Calculated properties

Task: estimate the DFT-HSE06 result for La4RhAg3 (space group Pmm2, No. 25) (remark: without LO-TO splitting).
Answer: highest optical phonon frequency at Γ 139 cm⁻¹

Q: What does PBEsol, harmonic, on the crystal relaxed again in that give for aluminium nitride (remark: without LO-TO splitting)?
A: The highest optical phonon frequency at Γ is 713 cm⁻¹.
When AlN (F-43m) is measured, the highest zone-centre phonon is 646 cm⁻¹ (film, infrared spectroscopic ellipsometry).

Task: estimate the r²SCAN+U result for Ag2NiO2 (space group R-3m, No. 166) (remark: without LO-TO splitting).
Answer: highest optical phonon frequency at Γ 424 cm⁻¹

Q: What does DFT-r2SCAN give for Sn4S7Te (space group R3m, No. 160) (remark: without LO-TO splitting)?
A: The highest optical phonon frequency at Γ is 313 cm⁻¹.

Q: What does SevenNet-0+D3(BJ) (machine-learned potential) give for YZr2NbO8 (space group I-4, No. 82) (remark: without LO-TO splitting)?
A: The highest optical phonon frequency at Γ is 754 cm⁻¹.

Task: estimate the DFT-r2SCAN result for rock-salt lead monotelluride (remark: too near zero to be told from an imaginary frequency; without LO-TO splitting).
Answer: highest optical phonon frequency at Γ 18 cm⁻¹
In the lab, PbTe (Fm-3m) shows a highest zone-centre phonon of 18 cm⁻¹ (rock salt, 5 K, optical spectroscopy).

Q: What does DFT-r2SCAN give for K2Mg2Si2O7 (space group P-31m, No. 162) (P = 3 GPa) (remark: without LO-TO splitting)?
A: The highest optical phonon frequency at Γ is 956 cm⁻¹.

Q: What does MACE-MPA-0+D3(BJ) (machine-learned potential) give for seleninyl difluoride (space group P1, No. 1) (remark: without LO-TO splitting)?
A: The highest optical phonon frequency at Γ is 933 cm⁻¹.